According to DFT (LDA), tetragonal RhNi in P4/mmm, #123 has an average volume per atom of 12 Å³ per atom. At the DFT-r2SCAN level, triclinic YMo₆Se₄S₄ in P1, #1 shows an average volume per atom of 20 Å³ per atom. At the DFT-HSE06 level, orthorhombic HfVB₄ in Pbam, #55 shows an average volume per atom of 9 Å³ per atom. At the HSEsol level, CaBi2Ta2O9 in Cmc21 shows an average volume per atom of 13 Å³ per atom. When it is measured, the volume is 13.21 Å³/atom (diffraction).